| Crystal | Space group | Case | Theory | Remark | Result | experiment |
|---|---|---|---|---|---|---|
| NbPtGe(210) | Pnma, orthorhombic | - | r²SCAN | - | E_vac − E_F 4.68 eV | - |
| MgZn2S3 | Imm2, orthorhombic | - | r²SCAN | - | CBM effective mass 0.23 m₀ | - |
| Na2LaYTe4 | P2/m, monoclinic | - | r2SCAN+rVV10 | - | calculated lowest direct energy gap with spin–orbit effects 1.37 eV | - |
| CuCmS2 | P21/c, monoclinic | - | r²SCAN | - | M_tot 0.00 μB per formula unit | - |
| Ca4IrPt | C2/c | - | r²SCAN | - | (ρλ)_max (worst transport axis) 41.7 ×10⁻¹⁶ Ω m² | - |
| film of L12 HfIr3 (100) on cubic LaP (100) | - | - | r2SCAN+rVV10 | this method failed a lab check: work of separation | W_sep 3.22 J/m² | - |
| CuP4O11 | P-1, triclinic | - | HSE | - | ε_inf 2.57; refractive index (RI) 1.60; refractive index anisotropy (Δn) 0.032; below-bandgap Fresnel reflectance 0.054; electronic polarisability 16.1 Å³ per formula unit | - |
| Li2ZrAlB8 | P6/mmm, hexagonal | - | r²SCAN | - | E_f -0.31 eV/atom | - |
| K3GaBi2 | Ibam, orthorhombic | - | r2SCAN+rVV10 | - | calculated electronic band gap 0.44 eV | - |
| LaN2(010) | C2/c, monoclinic | 4.1 Å thick | r2SCAN+SOC | - | E_vac − E_F 2.24 eV | - |
| FeHf2F11 | Ibam, orthorhombic | - | r2SCAN+U | - | distance to the convex hull 102 meV per atom; ρ 5.52 g/cm³; formation energy per atom including spin-orbit coupling -3.572 eV/atom | - |
| film of orthorhombic Ru2Si (100) on tetragonal V3B2 (100) | - | - | r2SCAN+rVV10 | - | W_sep 6.64 J/m²; smallest cross-interface atomic separation 2.07 angstrom; CPD 0.86 eV | - |
| Cu2AlSe2S | Cc | - | r²SCAN | - | average Bader charge of Cu 0.53 e; average Bader charge of Al 2.24 e; average Bader charge of Se -1.10 e; average Bader charge of S -1.11 e | - |
| ScNpO3 | Pnma, orthorhombic | - | r²SCAN | - | Sc–O nearest-neighbor distance 2.10 angstrom; Np–O nearest-neighbor distance 2.32 angstrom | - |
| Mg31ZnO32 | Pm-3m, cubic | - | r²SCAN | - | one-dimensional rms displacement of Mg atoms at 298 K 0.063 angstrom; one-dimensional rms displacement of Zn atoms at 298 K 0.066 angstrom; one-dimensional rms displacement of O atoms at 298 K 0.063 angstrom | - |
| Li15Si4 | I-43d, cubic | - | r²SCAN | - | bulk modulus B_0 30 GPa | bulk modulus 28.4 GPa (powder, 295 K, synchrotron XRD in a diamond anvil cell) |
| h-YInO3 | - | yttrium vacancy, 4b position, fractional coordinates 1/3, 2/3, 0.04 | r2SCAN with HSE06 band edges | - | unpaired electron number in the q = -2 state 1; unpaired electron number in the q = -3 state 0.00 | - |
| Li2CeHfSe4 | P2/m | - | r²SCAN | - | net magnetization 0.15 μB/atom | - |
| Ag2CO3 | P21/m | at 10 GPa | HSE | - | mean atomic volume 11.2 Å3/atom | Ag2CO3 (P21/m) at ambient pressure: volume 12.57 Å³/atom (diffraction) |
| Ba2Al3Si | Pmm2, orthorhombic | - | r²SCAN | - | elastic constant C11 99.4 GPa; elastic constant C12 18.9 GPa; elastic constant C13 26.9 GPa; elastic constant C22 74.6 GPa; elastic constant C23 16.0 GPa; elastic constant C33 109 GPa | - |
| Ba3CaIr2O9 | P-3m1 | neutral N interstitial, 30-atom cell | HISS | - | total spin magnetic moment of the cell 7 μB; maximum spin magnetic moment on a single atom 1.101 μB | - |
| CaYAsSe | R3m, rhombohedral | temp. 600 K | r2SCAN+rVV10 | - | Λ_median of heat-carrying phonons 16 nm; κ-weighted median phonon speed 2.2 km s⁻¹; median relaxation time of heat-carrying phonons 7.2 ps | - |
| V5O12 | C2, monoclinic | - | r2SCAN+U shifted to the HSE06 gap | - | refractive index n_b at 589 nm 2.70; refractive index at 589 nm approximately along c* 2.70; principal refractive index at 589 nm (4° from a) 4.19 | - |
| ZrTiSnSe6 | P3m1, trigonal | uniaxial [0001] strain of +1% | rVV10 | - | mean atomic volume 25.5 Å3/atom | - |
| SbBr3 | Pnma, orthorhombic | - | r2SCAN+rVV10 shifted to the HSE06 gap | - | optical absorption edge at 1 μm⁻¹ (direct transitions only) 3.91 eV; calculated energy difference ΔE (absorption onset minus band gap) 0.12 eV; optical absorption edge at 10 μm⁻¹ (direct transitions only) 4.12 eV; direct contribution to the absorption coefficient at 589 nm 0.00 per μm; ideal solar conversion efficiency of a 0.5 micron thick PV cell without phonon-assisted absorption 0.1 % | - |
| SrLa2InN | P4/mmm, tetragonal | - | r2SCAN+rVV10 | - | bulk modulus B_0 62 GPa | - |
| AgCu15P16N32 | I-4, tetragonal | - | r2SCANh | - | calculated electronic band gap 3.04 eV | - |
| Sr2IrPt3Sb4 | P-4m2, tetragonal | - | r²SCAN | - | unscreened Drude plasma frequency ħω_p 4.12 eV; unscreened plasma energy (minimum over polarisation directions) 2.41 eV; energy of the lowest-lying plasmon 14.03 eV; plasmonic quality factor −ε_1/ε_2 at 633 nm 0.26; opaque-surface solar absorptance α_sol 44 %; daylight transmittance of a 10 nm film 38 % | - |
| MgInPuCl6 | P-31c, trigonal | - | r2SCAN+U | - | saturation magnetisation μ_0M_s 0.21 T | - |
| C | Fd-3m, cubic | substitutional iridium atom | HSE | - | FWHM at 300 K of the luminescence from hole capture by a centre of charge 0 0.41 eV | - |
| Sn-doped NiSi(212)/Si(001) interface (Sn on Si site) | - | sheet concentration of 0.56×10¹⁴ atoms/cm² | r²SCAN | the contact is strongly strained; an idealized interface; this method failed its lab check | interface segregation energy E_seg with respect to bulk Si -0.46 eV; bulk-to-interface segregation energy ΔE_seg (NiSi bulk reference) -0.94 eV | - |
| Mg8Pd2Zn | Cm, monoclinic | - | r²SCAN | - | E_f -0.30 eV/atom | - |